- YAuOTe in P4/nmm: r²SCAN (remark: has imaginary modes; without LO-TO splitting) maximum zone-center phonon frequency (no LO-TO splitting) 478 cm-1
- Co$_{3}$AgC in Pm$\bar{3}$m: HSE06 (remark: doubtful; without LO-TO splitting) maximum zone-center phonon frequency (no LO-TO splitting) 664 cm-1
- HfTaCd in P4/nmm: GGA-PBEsol (remark: without LO-TO splitting) maximum zone-center phonon frequency (no LO-TO splitting) 173 cm-1
- KSc$_{2}$F$_{7}$ in Cmmm: r²SCAN (remark: without LO-TO splitting) maximum zone-center phonon frequency (no LO-TO splitting) 545 cm-1
- ZrNbV$_{2}$N$_{4}$ in Pmm2: PET-OMat-S (machine-learned potential) (remark: without LO-TO splitting) maximum zone-center phonon frequency (no LO-TO splitting) 654 cm-1
- Zr3SnN in Cmcm: GGA-PBEsol (remark: without LO-TO splitting) maximum zone-center phonon frequency (no LO-TO splitting) 521 cm-1
- Sn$_{2}$C in Fm$\bar{3}$m: r²SCAN (remark: without LO-TO splitting) maximum zone-center phonon frequency (no LO-TO splitting) 110 cm-1
- WRuIr$_{2}$ in I$\bar{4}$m2: HSE06 (remark: without LO-TO splitting) maximum zone-center phonon frequency (no LO-TO splitting) 187 cm-1
- GaGeSb2 in R-3m: HSE06 (remark: without LO-TO splitting) maximum zone-center phonon frequency (no LO-TO splitting) 140 cm-1
- sodium azide (NaN$_{3}$) in I4/mcm: r²SCAN (remark: without LO-TO splitting) maximum zone-center phonon frequency (no LO-TO splitting) 2128 cm-1
- MgTeO4 in P21/c: r²SCAN (remark: without LO-TO splitting) maximum zone-center phonon frequency (no LO-TO splitting) 786 cm-1
- Ba$_{3}$Hf$_{2}$O$_{5}$S$_{2}$ in I4/mmm: r²SCAN (remark: without LO-TO splitting) maximum zone-center phonon frequency (no LO-TO splitting) 688 cm-1
- tantalum(V) fluoride (TaF$_{5}$) in C2/m: r²SCAN+rVV10 (remark: without LO-TO splitting) maximum zone-center phonon frequency (no LO-TO splitting) 751 cm-1
- Ba7Pd(BO3)6 in R-3: r²SCAN (remark: without LO-TO splitting) maximum zone-center phonon frequency (no LO-TO splitting) 1323 cm-1
- Ba5SrO6 in C2/m: r²SCAN (remark: without LO-TO splitting) maximum zone-center phonon frequency (no LO-TO splitting) 395 cm-1
- V$_{2}$Al$_{3}$ in C2/m, -2% axial strain in the [001] direction: GGA-PBEsol (remark: without LO-TO splitting) maximum zone-center phonon frequency (no LO-TO splitting) 378 cm-1
- Cu$_{2}$AlGaSSe$_{3}$ in P1: PET-MAD-S 1.6 (machine-learned potential) (remark: without LO-TO splitting) maximum zone-center phonon frequency (no LO-TO splitting) 396 cm-1
- cesium metatantalate (CsTaO$_{3}$) in R$\bar{3}$: MACE-MPA-0 (machine-learned potential) (remark: without LO-TO splitting) maximum zone-center phonon frequency (no LO-TO splitting) 724 cm-1
- Co$_{2}$AuSn in P4/mmm, ε$_{biax}$ = -1% in the (100) plane: PET-OMat-S (machine-learned potential) (remark: without LO-TO splitting) maximum zone-center phonon frequency (no LO-TO splitting) 229 cm-1
- Br3F in Cmc21: HSE06+D3 (remark: without LO-TO splitting) maximum zone-center phonon frequency (no LO-TO splitting) 535 cm-1
- Gd$_{3}$CCl$_{3}$ in I4$_{1}$32: r²SCAN (remark: without LO-TO splitting) maximum zone-center phonon frequency (no LO-TO splitting) 393 cm-1
- NiAs-type niobium(II) sulfide in P6$_{3}$/mmc, (10$\bar{1}$0) in-plane biaxial strain of +3%, no out-of-plane cell relaxation: HSE06 (remark: without LO-TO splitting) maximum zone-center phonon frequency (no LO-TO splitting) 347 cm-1
- magnesium titanium trioxide (MgTiO$_{3}$) in Cmcm, lattice parameters set to MgSiO$_{3}$ values: MACE-MPA-0 (machine-learned potential) (remark: without LO-TO splitting) maximum zone-center phonon frequency (no LO-TO splitting) 893 cm-1 [observed: unstrained MgTiO3 (R-3): highest zone-centre phonon 714 cm⁻¹ (powder, 293 K, Raman spectroscopy)]
- NiInCu$_{2}$ in I$\bar{4}$m2: MACE-MPA-0 (machine-learned potential) (remark: without LO-TO splitting) maximum zone-center phonon frequency (no LO-TO splitting) 210 cm-1
- Cu$_{4}$Ni$_{2}$Sn$_{3}$Sb$_{3}$ in R32, ε$_{biax}$ = +1% in the (11$\bar{2}$0) plane: PET-OMat-S (machine-learned potential) (remark: without LO-TO splitting) maximum zone-center phonon frequency (no LO-TO splitting) 223 cm-1
- LaYSnSe in R3m: PET-MAD-S 1.6 (machine-learned potential) (remark: without LO-TO splitting) maximum zone-center phonon frequency (no LO-TO splitting) 162 cm-1
- CsCaPS4 in P21/m: r²SCAN+rVV10 (remark: has imaginary modes; without LO-TO splitting) maximum zone-center phonon frequency (no LO-TO splitting) 581 cm-1
- full-Heusler MnFe$_{2}$Si, -0.75% axial strain in the [001] direction: HSE06 (remark: doubtful; without LO-TO splitting) maximum zone-center phonon frequency (no LO-TO splitting) 281 cm-1
- KGaP4O12 in C2/m: r²SCAN (remark: without LO-TO splitting) maximum zone-center phonon frequency (no LO-TO splitting) 1326 cm-1
- L10 AuCu in P4/mmm, -1% axial strain in the [100] direction: EAM (force field) (remark: without LO-TO splitting) maximum zone-center phonon frequency (no LO-TO splitting) 214 cm-1
- orthorhombic perovskite sodium trifluoromanganate: r²SCAN+U (remark: without LO-TO splitting) maximum zone-center phonon frequency (no LO-TO splitting) 468 cm-1
- Ga3InN3As in P3m1: GGA-PBEsol (remark: without LO-TO splitting) maximum zone-center phonon frequency (no LO-TO splitting) 687 cm-1